DFT results

DFT-r2SCAN gives wurtzite indium arsenide (biaxially strained by -4.5% in the (0001) plane) (remark: without LO-TO splitting) a highest zone-center phonon frequency of 229 cm-1. When InAs (P63mc) is measured, the highest zone-centre phonon is 217.2 cm⁻¹ (nanostructure, 78 K, Raman scattering).